Computed values

Formula & Space group & Case & Method & Remark & Volume [Å³/atom] & observed \\
\hline
LiNpSn2Cl8 & P-1 & - & r²SCAN+rVV10 & - & 28 & - \\
LaYO$_2$BrI & Imm2 & - & LDA & - & 22 & - \\
YGa$_2$AlN$_4$ & I-4 & - & r²SCAN & - & 13 & - \\
Ca$_2$CoRu$_3$Ge$_4$ & P-4m2 & - & r²SCAN & - & 18 & - \\
Cs$_2$AgVBr$_6$ & Fm-3m & - & r²SCAN+U+rVV10 & - & 31 & - \\
RbAgRuBr$_6$ & C2 & - & r²SCAN+rVV10 & - & 33 & - \\
CaGa2O4 & P21/c & - & r²SCAN & - & 13 & volume = 13.29 Å³/atom (diffraction) \\
AgMgIn$_4$Se$_8$ & R3m & - & r²SCAN+rVV10 & - & 26 & - \\
ZnAlBO$_4$ & I-4 & +1.6% biaxial strain in the (001) plane & PET-OMAD-S (machine-learned potential) & - & 10 & - \\
WMnFeGa & P4$_2$22 & - & MACE-MPA-0 (machine-learned potential) & - & 13 & - \\
PdPtTe$_3$ & R-3m & - & r²SCAN+rVV10 & - & 24 & - \\
Mg$_2$Pd$_8$Ga & C2/m & - & r²SCAN & - & 15 & - \\
C15 NbCo$_2$ & Fd-3m & +2% uniaxial strain along [111] & r²SCAN & - & 13 & unstrained NbCo2 (Fd-3m): volume = 12.95 Å³/atom (diffraction) \\
HfPdNiGa & F-43m & - & MACE-MPA-0 (machine-learned potential) & - & 15 & - \\
Ga$_2$AlN$_3$ & I-4m2 & -1.6% uniaxial strain along [110] & PET-OMAD-S (machine-learned potential) & - & 11 & - \\
Fe6Ge2C & P4/mmm & - & r²SCAN & - & 12 & - \\
Na2Mg(SeO4)2·2H2O & P-1 & - & r²SCAN & - & 11 & - \\
V$_2$Cr$_2$GaSnC$_2$ & P3m1 & 1 + 1 superlattice & r²SCAN & doubtful & 13 & - \\
AlB$_5$N$_5$As & P-6m2 & - & rev-vdW-DF2 & - & 13 & - \\
ZnSe$_{0.927}$O$_{0.073}$ & F-43m & disordered solid solution & r²SCAN & - & 22 & - \\
Pb$_2$Zr$_3$O$_8$ & C2/m & - & vdW-DF3-opt1 & - & 16 & - \\
Nb2MoO8 & P1 & - & r²SCAN & - & 14 & - \\
Tl$_7$Bi & I4/mmm & - & r²SCAN & - & 31 & - \\
GaSH & P1 & - & rev-vdW-DF2 & - & 19 & - \\